In the laboratory, Li2AlPd (F-43m, 16 atoms per cell, diffraction) shows a unit cell volume of 220 Å³.
In the laboratory, Zn(OH)2 (CdI2 type (C6), high-pressure form, P-3m1, 5 atoms per cell, synthesised above 120 kbar at 400 C, X-ray powder diffraction) shows a unit cell volume of 42 Å³.